| compound | symmetry | system | method | remark | result | experiment |
|---|---|---|---|---|---|---|
| PbHg2CdF6 | P4/nmm | - | r2SCAN meta-GGA | - | net magnetization 0.00 μ_B/atom | - |
| U3N2Te2 | No. 139 | - | DFT (PBE) | - | average volume per atom 21.4 Å³/atom | - |
| RbCuO | No. 63 | - | r²SCAN+rVV10 | - | average volume per atom 22.9 Å³/atom | RbCuO (I4/m): volume 22.12 Å³/atom (diffraction) |
| KNaLuF5 | Ama2 | - | r²SCAN+rVV10 | without LO-TO splitting | top zone-centre optical mode 489 cm⁻¹ | - |
| wurtzite zinc monoxide | - | ε_biax = -1% in the (0001) plane | MACE-MPA-0 (machine-learned potential) | - | strain energy Es 1.691 meV per atom; average in-plane stress (tensile positive) -2.203 GPa | - |
| Re2OsRh2Al4 | No. 139 | - | r2SCAN meta-GGA | - | ρ 11.87 g/cm^3; energy of cohesion 6.11 eV/atom; density of states at the Fermi energy 0.31 per eV per atom | - |
| CsRbSn2I6 | No. 225 | - | r²SCAN+rVV10 | - | ΔEf -1.00 eV/atom | - |
| Cr3O5 | No. 15 | double counting: following, kelvin: 600 | PBEsol+DMFT at 600 K | - | magnetic-ion character at the poorer band edge in DMFT, set to 0 if gapless or if a wide band determines the gap 0.0 % | - |
| GeSiAs2O7 | No. 1 | - | r²SCAN+rVV10 | - | net magnetization 0.00 μ_B/atom | - |
| dolomite (CaMgC2O6) | - | under 6 GPa pressure | HSE06@PBE | - | calculated direct gap Eg,dir 7.776 eV | - |
| Rb2PbSnPo4 | I-42m | - | r²SCAN+rVV10 | - | modulus of rigidity 7.7 GPa; Young's modulus (Y) 20.2 GPa | - |
| MAX-phase Ti2CGe | - | Sc-on-Ti substitution (Sc_Ti), sublattice concentration 1/16 | DFT (PBE) | doubtful | energy of substitution 0.31 eV | - |
| I-copper tungsten sulfide | - | sheet, 4-layer stack | r²SCAN+D3(BJ) | - | cleavage energy 0.38 J m⁻² | - |
| Dy4Ir7Sn6 | No. 107 | - | r2SCAN meta-GGA | - | modulus of rigidity 49 GPa; Young's modulus (Y) 129 GPa | - |
| Sr7Cr2O11 | No. 139 | - | r²SCAN+U | - | net magnetization 0.00 μ_B/atom | - |
| Sr3Cu4 | No. 166 | - | r²SCAN+rVV10 | - | net magnetization 0.00 μ_B/atom | - |
| TiWGe2 | No. 99 | - | DFT (PBEsol) | - | ΔEf -0.24 eV/atom | - |
| zinc-blende gallium monoarsenide | No. 216 | ε_biax = +1.5% in the (001) plane | PET-MAD-S 1.6+D3(BJ) (machine-learned potential) | - | strain energy Es 3.123 meV per atom; average in-plane stress (tensile positive) 1.496 GPa | - |
| Zr5Sb3 | No. 193 | - | r2SCAN meta-GGA | - | site magnetic moment (max.) 0.21 Bohr magnetons; Js 0.08 T; spin polarization ratio at the Fermi energy (absolute value) 21 %; min(E_non-FM) − EFM 1 meV per magnetic atom | - |
| fcc platinum | - | (001) in-plane biaxial strain of +3%, no out-of-plane cell relaxation | DFT (PBEsol) | - | average nearest-neighbor distance ⟨dNN⟩ 2.812 Å; shortest center-to-vertex distance in the Pt coordination polyhedron 2.812 Å; distance from Pt to its farthest first-shell neighbor 2.854 Å | - |
| W2Co3Ni3 | P63/mmc | - | r2SCAN meta-GGA | - | modulus of rigidity 131 GPa; Young's modulus (Y) 340 GPa | - |
| rock-salt RbI | Fm-3m | - | PET-OMAD-S (machine-learned potential) | - | average volume per atom 48.5 Å³/atom | volume 49.21 Å³/atom (diffraction) |
| Y3Pt2 | R-3 | - | r2SCAN meta-GGA | - | ρ 8.97 g/cm^3; formation energy with respect to competing phases 11 meV per atom; energy of cohesion 5.87 eV/atom; density of states at the Fermi energy 1.13 per eV per atom | - |
| fluorite calcium difluoride | - | under 8 GPa pressure | r2SCAN meta-GGA | - | directionally averaged hole effective mass (harmonic mean) 1.851 m_e | - |
| CsCl-type ruthenium monoaluminide | - | +4.5% [110]/[001] shear strain | r2SCAN meta-GGA | - | frequency of the lowest Γ-point optical mode (negative values denote imaginary frequencies) 293.9 cm⁻¹; electron-phonon coupling strength λ 0.398; electronic mean free path at T = 300 K 8.458 nm | - |
| VGa2 | No. 191 | - | r2SCAN meta-GGA | without LO-TO splitting | top zone-centre optical mode 225 cm⁻¹ | - |
| ordered GeS0.5Se0.5 | No. 6 | sheet, 1 layer thick | rev-vdW-DF2 | - | cleavage energy 0.50 J m⁻² | - |
| LiY3SiS7 | No. 173 | - | r²SCAN+rVV10 | - | ΔEf -1.95 eV/atom | - |
| PbThTe | No. 139 | - | DFT (PBEsol) | - | ωln 4.1 meV; λep⟨(ħω)²⟩ 23 meV² | - |
| Y2RuSi2 | No. 12 | - | r2SCAN meta-GGA | - | average volume per atom 19.8 Å³/atom | - |
| V (vanadium metal) | No. 229 | under 16 GPa pressure | DFT (PBEsol) | - | DOS near EF (about ±0.2 eV) 1.578 states/eV per atom; average electron speed at the Fermi level 4.440 10⁵ m/s; direction-averaged Drude plasma frequency 9.088 eV; bulk resistivity × MFP, directional mean 3.146 10⁻¹⁶ Ω m² | V (Im-3m) at ambient pressure: plasma energy 5.2 eV |
| Tb2Ir2Zn | No. 71 | - | r2SCAN meta-GGA | - | ΔEf -0.87 eV/atom | - |